Cs2HgSe2 (Pbam); r2SCAN+rVV10; theoretical min. direct gap: 2.29 eV; vs experimental value: band gap = 2.9 eV (powder, diffuse reflectance)
ZnTe (zinc telluride) (F-43m), +3% uniaxial strain parallel to [111]; HSE; theoretical band gap: 2.1 eV; vs experimental value: unstrained ZnTe (F-43m): band gap = 2.26 eV
TiNbGe (P3m1); PET-MAD-S 1.6 (machine-learned potential) (remark: doubtful: it relaxed to a cell whose proportions differ from the given one's by over 8%); cell volume per atom: 18 Å3/atom
ThOs2Ge2 (P4/nmm); r²SCAN; mass density: 13.64 g/cm^3; formation energy with respect to competing phases: 93 meV atom⁻¹; cohesive energy per atom: 6.40 eV per atom; DOS at E_F: 0.66 per eV per atom
antiperovskite La3InN (Pm-3m); GGA-PBE; near-Fermi-level density of states (DOS, window half-width ≈ 0.2 eV): 0.498 states/eV per atom
Y2Ni2Ga (Immm); r²SCAN; plasma energy ħω_p (r2SCAN): 3.95 eV; electrical resistivity of a square nanowire 8 nm wide at 300 K (r2SCAN): 24.6 uOhm cm; r2SCAN electron-phonon resistivity at 77 K in the Ziman approximation: 5.41 uOhm cm; temperature coefficient of resistivity (TCR) due to electron-phonon scattering at 300 K, calculated with r2SCAN: 0.35 % per K; electron transport lifetime τ_tr at 300 K (Drude model, r2SCAN): 10.2 fs; maximum-to-minimum directional resistivity ratio: 3.56
β-cristobalite silica (I-42d); r²SCAN (remark: doubtful: it includes the strain energy of another functional's geometry); energy relative to the P3121 phase: 5.06 meV atom⁻¹
Ba2AuGe (Amm2); GGA-PBE; cell volume per atom: 34 Å3/atom
antifluorite Li2S (Fm-3m), -3% uniaxial strain along [111]; PET-OMAD-S (machine-learned potential); average lattice thermal conductivity at 300 K: 12.76 W/m-K; phonon thermal conductivity perpendicular to the c-axis at 300 K: 12.17 W/m-K; κ_L along the c axis at 300 K: 13.92 W/m-K; κ_l,avg (300 K, no isotope scattering): 13.24 W/m-K
Sr2LuSbO6 (C2/m); r²SCAN; mass density: 6.86 g/cm^3; formation energy with respect to competing phases: -79 meV atom⁻¹; cohesive energy per atom: 5.70 eV per atom; vs experimental value: Sr2LuSbO6 (cubic, Fm-3m): density = 6.9 g/cm³
GaInN2 (R3m); revPBE+D3(BJ); cell volume per atom: 14 Å3/atom
beta-zirconium diantimonide; r2SCAN+rVV10; solar absorptance of a flat surface: 47 %; localised surface plasmon Q factor (−ε_1/ε_2) for 532 nm light: 0.00; reflectance R at λ = 532 nm: 52 %; visible light transmittance of a film 10 nm thick: 17 %
LaH3 (Fm-3m); G0W0 from r2SCAN; lowest direct QP gap from one-shot GW starting from r2SCAN: 0.87 eV; minimum direct gap minus fundamental gap from G0W0 on top of r2SCAN: 0.17 eV; vs experimental value: optical gap = 1.87 eV
KFeS2 (potassium dithioferrate) (P2_1/c), transition: Néel; r2SCAN linear response, mean field; linear-response MFA antiferromagnetic transition temperature T_N: 1776 K
V3Mn4Sb (Im-3m); r²SCAN; B_0: 98 GPa
HfZrTi2N4 (C2/m); SevenNet-l3i5 (machine-learned potential); lowest optical-branch frequency at the BZ center (negative for an imaginary mode): 120.5 cm-1
CsRbI2 (R-3m); HSE; theoretical band gap: 4.8 eV
Ac2Au2In (P4/mbm); r²SCAN; heat of formation: -0.9 eV per atom
TiTaC (P3m1); GGA-PBE; near-Fermi-level density of states (DOS, window half-width ≈ 0.2 eV): 0.987 states/eV per atom; average electron speed at the Fermi level: 2.634 10⁵ m/s
ZrVP (Pnma), (001) surface, 15.6 Å film; r²SCAN; near-Fermi-level density of states (DOS, window half-width ≈ 0.2 eV): 0.640 states/eV per atom
LiCu2Zn2Ga (P-3m1); PET-OMAD, quasi-harmonic to first order, on a structure that the potential relaxed and DFT didn't; mean linear thermal expansivity at 300 K calculated with a machine-learned force field (MLFF): 25.9 ppm/°C; α_a(300 K) from a machine-learned interatomic potential: 27.0 ppm/°C; MLIP-predicted axial thermal expansion coefficient α_b at 300 K: 27.0 ppm/°C; axial thermal expansivity (1/c)(dc/dT) at 300 K from an ML potential: 23.7 ppm/°C
InGaP2 (P3m1), neutral Ga vacancy, 36-atom cell; PBE+D3(BJ) (remark: doubtful); total spin moment m_s of the cell: 0.189 μ_B; highest spin magnetic moment among all atomic sites: 0.018 μ_B
Tl6AsCl3 (R-3c); HSE; theoretical min. direct gap: 0.51 eV
fcc silver, at p = 5 GPa; PBE+D3(BJ); cell volume per atom: 16 Å3/atom; vs experimental value: Ag (Fm-3m) at ambient pressure: volume = 17.05 Å³/atom (293 K, diffraction)